monoclinic Na$_2$AgNpS$_4$ (P2/m)
functional: DFT-r2SCAN
average volume per atom: 21.7 Å³ per atom

Mg3BN3 (P4/mmm), started as P4/mmm
functional: WC
average volume per atom: 10.9 Å³ per atom
observed: Mg3BN3 (P63/mmc): volume 12.46 Å³/atom (diffraction)

rhombohedral Y$_2$SbTe (R$\bar{3}$m)
functional: r²SCAN-L
average volume per atom: 29.5 Å³ per atom

monoclinic Nb$_3$TaVN$_5$ (Cm), -2% biaxial strain in the (001) plane
functional: PET-OMAD-S (machine-learned potential)
average volume per atom: 10.0 Å³ per atom